Simulation summary

With r2SCAN meta-GGA, we obtain for Tl3YF6 (P2_1/c) a calculated bandgap energy of 4.41 eV. Calculations on Cs2InBr5 (P4/mmm) (in the unit cell of Cs2InCl5) with DD-r2SCANH yield a calculated bandgap energy of 4.36 eV. With HSE06 hybrid DFT, we obtain for Cs2UI4F2 (C2/m) a calculated bandgap energy of 3.38 eV. With HSE06 hybrid DFT, we obtain for C4H8Cd3N6O10S2 (P2_1/c) a calculated bandgap energy of 5.97 eV. Calculations on ordered Mg0.5Zn0.5As (Pca2_1) with r2SCAN+rVV10 yield a calculated bandgap energy of 0.70 eV. With HSE06 hybrid DFT, we obtain for InNb4S8 (P63/mmc) a calculated bandgap energy of 0.00 eV. Calculations on PNBr2 (Cmc2_1) with GW (G0W0 from HSE06) yield a calculated bandgap energy of 6.52 eV. When GeI2 (P-3m1) is measured, the band gap is 2.59 eV (optical measurement). With G0W0 from PBE, we obtain for 1T-germanium diiodide (structure relaxed with r2SCAN+rVV10) a calculated bandgap energy of 2.70 eV. With HSE06 hybrid DFT, we obtain for SrCaThTe4 (P2/m) a calculated bandgap energy of 2.04 eV. Calculations on ordered Ca2Sn0.5Ge0.5S3 (C2/m) with HSE06 hybrid DFT yield a calculated bandgap energy of 2.00 eV. With DFT (PBEsol), we obtain for ordered In0.2Al0.8Sb0.2As0.8 (Imm2) a calculated bandgap energy of 0.86 eV. Calculations on W3MoS4O4 (Pm) (-1% uniaxial strain along [100]) with HSE06+D3(BJ) yield a calculated bandgap energy of 1.34 eV. With DFT-LDA, we obtain for YPt2Zn (P4/mmm) a calculated bandgap energy of 0.00 eV. Calculations on POFCl2 (P2_1/c) with MN12-SX yield a calculated bandgap energy of 7.11 eV. With HSE06 hybrid DFT, we obtain for a random mixed crystal of Ga0.867B0.133N (P6_3mc) a calculated bandgap energy of 3.22 eV. With HSE06 hybrid DFT, we obtain for RbLi2BrCl2 (Immm) a calculated bandgap energy of 6.09 eV. Calculations on ordered ZnS0.375Se0.125Te0.5 (P3m1) with LC-ωPBE yield a calculated bandgap energy of 5.96 eV. Calculations on CaMgTi4O8 (Amm2) with HSE06 hybrid DFT (remark: doubtful) yield a calculated bandgap energy of 0.81 eV. With DFT (PBEsol), we obtain for the (10-10) surface of SrAu2AgZn2 (P-3m1) (11.6 Å film) a calculated bandgap energy of 0.00 eV. Calculations on NaLi2AgI4 (I-42m) (uniaxially strained by -3% along [110]) with HSE06 hybrid DFT yield a calculated bandgap energy of 4.16 eV. Calculations on Sr4Zn (I4/m) with vdW-DF-cx yield a calculated bandgap energy of 0.00 eV. Calculations on CaBi3O4Br3 (I4mm) with HSE06 hybrid DFT yield a calculated bandgap energy of 1.80 eV. Calculations on TiW3Si2C6 (P3m1) with HSE06 hybrid DFT yield a calculated bandgap energy of 0.00 eV. Calculations on Ag2Al3 (I4/mmm) with optB88-vdW yield a calculated bandgap energy of 0.00 eV. With HSE06 hybrid DFT, we obtain for Sr2Bi2O2Te3 (C2/m) a calculated bandgap energy of 1.25 eV. Calculations on Rb3Al2GaBi3H3 (R3) with TASK yield a calculated bandgap energy of 1.27 eV. With HSE06 hybrid DFT, we obtain for WMo2S6 (P3m1) a calculated bandgap energy of 1.47 eV. Calculations on ZrSnTe4 (Cmc2_1) with HSE06 hybrid DFT yield a calculated bandgap energy of 0.73 eV. Calculations on KMn6(P3O10)(P2O7)2 (P2_1/m) with HSE06 hybrid DFT yield a calculated bandgap energy of 5.37 eV. Calculations on BiF3 (Cmcm) with GW (G0W0 from r2SCAN) yield a calculated bandgap energy of 7.19 eV. Calculations on Ca3In11 (Immm) with r2SCAN meta-GGA yield a calculated bandgap energy of 0.00 eV. With HSE06 hybrid DFT, we obtain for Mg2Pd (I4/mcm) a calculated bandgap energy of 0.00 eV.